DFT results

r²SCANh gives cubic AsB an elastic stiffness constant C33 of 297 GPa, an elastic stiffness constant C44 of 162 GPa and an elastic stiffness constant C66 of 162 GPa. In experiments on it, the C44 is 173 GPa (single crystal, 295 K, picosecond interferometry).

HSE06+D3 gives InLi in Fd-3m, cubic an elastic stiffness constant C33 of 62.9 GPa, an elastic stiffness constant C44 of 49.0 GPa and an elastic stiffness constant C66 of 49.0 GPa. In experiments on it, the C44 is 26.66 GPa (single crystal, 293 K, ultrasonic).

DFT (PBEsol) predicts that ordered Mg0.5Zn1.5Ni in P6/mmm, hexagonal has an elastic stiffness constant C33 of 247.0 GPa, an elastic stiffness constant C44 of 57.34 GPa, a ν (Hill average) of 0.292, a longitudinal sound velocity vl (polycrystalline) of 5.314 km s⁻¹, a shear sound speed (polycrystalline) of 2.878 km s⁻¹ and a Debye temperature (elastic) of 397.0 K.

HSE06+D3 gives In2O4Sr in R-3m, rhombohedral an elastic stiffness constant C33 of 223.8 GPa, an elastic stiffness constant C44 of 40.58 GPa and a ν (Hill average) of 0.351.